What is the electron affinity of strontium? It is 5.0 kJ/mol. Arsenic has an electron affinity of 78 kJ/mol. For platinum, the electron affinity is 205 kJ/mol. In the gas phase, fluorine has an electron affinity of 328 kJ/mol as a free atom. The electron affinity of the bromine atom is 325 kJ/mol. The element titanium has an electron affinity of 7.3 kJ/mol. The element rhodium has an electron affinity of 110 kJ/mol. Rubidium's electron affinity is 47 kJ/mol. The electron affinity of magnesium is not positive, as its atom forms no stable anion. In the gas phase, thallium has an electron affinity of 31 kJ/mol as a free atom.